First-principles data

## Rh$_{6}$Ga$_{2}$B (rhodium gallium boride) (Fm-3m)
r2SCAN results
electrons per atom (filled shells, Rh 4d): 8.2
band centre from the Fermi level (filled shells, Rh 4d): -2.69 eV
electrons per atom (filled shells, Ga 4s): 1.1
band centre from the Fermi level (filled shells, Ga 4s): -7.03 eV
electrons per atom (filled shells, Ga 4p): 2.0
band centre from the Fermi level (filled shells, Ga 4p): -3.73 eV

## a-Co$_{0.75}$Nb$_{0.1}$Si$_{0.15}$
r2SCAN results
remark: a learned potential made the glass; some cells are partly ordered
density: 8.25 g/cm³

## intermetallic BaMg$_{2}$Bi$_{2}$(0001) surface (P-3m1), terminated by a half layer of Ba over Bi, from the bulk band edges
HSE06 results
remark: The ionisation energy lies outside the usual range, so it may be wrong
surface electron affinity: 0.64 eV

## ZnGaON (Pca2$_{1}$), O-site vacancy
r2SCAN with HSE06 band edges results
remark: further charges may be stable
transition level above valence band (+2/0): 1.21 eV
transition level below conduction band (+2/0): 1.47 eV

## CdZnSi2P4 (I-4)
r2SCAN results
field gradient Vzz (P): -5.25 ×10²¹ V/m²
field gradient's asymmetry (P): 0.88

## brownmillerite Sr$_{2}$Fe$_{2}$O$_{5}$ (Pbcm)
r2SCAN+U results
magnetic moment: 0.00 μB per atom

## La$_{2}$GaAlO$_{6}$ (lanthanum gallium aluminum oxide) (C2/m), n-type conduction
HSE06 + SOC results
highest power factor over relaxation time (300 K): 3.1 ×10¹⁰ W/(m K² s)
highest power factor over relaxation time (600 K): 8.3 ×10¹⁰ W/(m K² s)
highest power factor over relaxation time (900 K): 18 ×10¹⁰ W/(m K² s)

## M'-erbium tantalate
r2SCAN results
volume: 12.0 Å³ per atom
measured: volume 12.17 Å³/atom (diffraction)

## SrAu4In4 (P42/nmc)
r2SCAN results
computed band gap: 0.00 eV

## BaAg2Se2 (C2/c)
HSE06 results
computed band gap: 1.93 eV

## θ-CuAl2 (I4/mcm)
r2SCAN results
density: 4.53 g/cm³
energy above competing phases: 49 meV/atom
cohesive energy: 3.86 eV/atom
states at Fermi level: 0.32 per eV per atom
measured: density 4.35 g/cm³

## Ba$_{2}$B$_{10}$O$_{17}$ (P-1)
r2SCAN shifted to the HSE06 gap results
refractive index at 589 nm (at 15° from b): 1.61
refractive index at 589 nm (at 26° from a): 1.64
refractive index at 589 nm (at 35° from c): 1.67

## intermetallic Sr$_{5}$Al$_{2}$Bi (I4/mcm)
r2SCAN results
site moments (Al): 0.09 μB
site moments (Bi): 0.05 μB

## TiW(100) [Fd-3m] [bcc (100)]/CdF$_{2}$(111) [Fm-3m], coincidence cell 2
r2SCAN+rVV10 with HSE06 band edges results
remark: this method failed a lab check: a barrier's change between two metals on one substrate
electron barrier: 0.292 eV
hole barrier: 4.93 eV

## Cr$_{2}$Ti$_{4}$O$_{11}$ (chromium titanium oxide) (P-1)
r2SCAN+U and HSE06 results
static dielectric constant: 48.1

## Cmcm CaSO4(010) on P43212 ZnP2(001)
r2SCAN+rVV10 with HSE06 band edges results
valence offset (film less substrate): -3.58 eV
conduction offset (film less substrate): 2.51 eV